Calculated properties

We ran DFT (PBEsol) on wurtzite GaP and found that its elastic Debye temperature is 431.7 K. Measurements on GaP (cubic, F-43m) find a Debye temperature of 445 K (300 K).

We ran DFT (PBEsol) on wurtzite Si0.5Ge0.5 [#186] (-0.8% biaxial strain in the (0001) plane) and found that its elastic constant C13 is 32.17 GPa, its elastic constant C33 is 196.4 GPa, its elastic constant C44 is 45.11 GPa, its energy relative to the unstrained cell is 1.883 meV/atom, its mean in-plane stress, positive in tension is -1.697 GPa and its Poisson's ratio (Hill average) is 0.226.

When CdN2Sr2 [#139] (no spin) is calculated with r2SCAN meta-GGA, the volume is 20.3 Å³ per atom.

We ran r2SCAN meta-GGA on half-Heusler CoNbSb and found that its share of sunlight that a flat surface absorbs is 53 %, its plasmonic quality −ε1/ε2 at 300 nm is 0.14, its reflectance at 300 nm is 52 % and its transmittance of daylight through a film 10 nm thick is 12 %.

When CaFe2LaO6 [#31] is calculated with r2SCAN meta-GGA, the density is 5.66 g/cm³, the energy above competing phases is 5 meV/atom, the cohesive energy is 5.77 eV/atom and the states at Fermi level is 0.08 per eV per atom.

When BaCuO2 [Cmcm] (pH: 12) is calculated with a Pourbaix diagram (r²SCAN, with tabulated energies of ions and oxides), the driving force to decompose in water at pH 12 and 1.23 V is 0.37 eV per atom, the share of its atoms other than O and H that dissolve or leave as gas at pH 12 and 1.23 V is 50 % and the volume of the solids with oxygen that it turns into at pH 12 and 1.23 V, over its own is 0.3.

We ran r²SCAN+rVV10 on CoHO2 [#19] and found that its energy of formation is -1.29 eV per atom.

When B4As3N [P-43m] is calculated with PET-MAD-S 1.6 (machine-learned potential), the energy of mixing from BN and BAs in the F-43m structure is 495.5 meV/atom.

When MoO6Sb2 [#7] is calculated with r²SCAN+rVV10, the static permittivity is 50.2.

When BN [F-43m] (-3% uniaxial strain along [110]) is calculated with SevenNet-0 (machine-learned potential), the energy relative to the unstrained cell is 10.80 meV/atom and the uniaxial stress, positive in tension is -19.81 GPa.

We ran r²SCAN+rVV10 on O6Si2Ti [#15] and found that its density is 2.78 g/cm³, its energy above competing phases is 65 meV/atom and its cohesive energy is 6.61 eV/atom.

We ran r2SCAN meta-GGA on K2HgSnTe4 [I-42m] and found that its energy of formation is -0.70 eV per atom.

We ran PET-OMAD-S (machine-learned potential) on Ni2Pt3 [#164] and found that its volume is 14.2 Å³ per atom.

We ran DD-r²SCANH with spin-orbit coupling on La2BeO4 [Pnma] and found that its theoretical band gap is 5.36 eV.

We ran r²SCAN+rVV10 on NaRbS2Sn [#62] and found that its density is 3.31 g/cm³, its energy above competing phases is 19 meV/atom and its cohesive energy is 3.39 eV/atom.

When Ba3La4O9 [#146] (element: O, temperature: 1200, vacancies: 2) is calculated with PET-MAD, by classical dynamics, the activation energy of O's diffusion with 2% of its sites empty, in dynamics under a universal potential is 1.29 eV.